formula, symmetry, case, expt., functional, Sommerfeld coefficient γ [mJ/(mol K²)]
Y2IrNi3, R-3m, -, -, PBEsol+DMFT, 21.474
Ba4RhAu, P4/mmm, -, -, PBEsol+DMFT, 8.562
TaVN2, Cmc21, -, -, PBEsol+DMFT, 0.604
L12 Ni3Sn, "Pm-3m, #221", -, "Ni3Sn (P63/mmc): Sommerfeld coefficient = 9 mJ/(mol K²) (from the heat capacity, on a polycrystal)", PBEsol+DMFT, 9.132
L12 TiCo3, Pm-3m, +1.6% uniaxial strain along [111], -, PBEsol+DMFT, 23.528
FeAlGe, "P4/nmm, #129", +2.25% shear strain between [110] and [001], -, PBEsol+DMFT, 5.010
Cr2GaC, "R-3m, #166", -, "Cr2GaC (Cr2AlC type, P63/mmc): Sommerfeld coefficient = 20.248 mJ/(mol K²) (specific heat)", PBEsol+DMFT, 18.588
La2Rh4CoAs3, P-4m2, -, -, PBEsol+DMFT, 38.58
Zr3Ti3GaBi2, "P-62m, #189", -, -, PBEsol+DMFT, 5.373
RhPt, "Pmmn, #59", -, -, PBEsol+DMFT, 9.488
Nb7Rh6, R-3m, -, -, PBEsol+DMFT, 30.54
CoNi, "R-3m, #166", -, -, PBEsol+DMFT, 31.46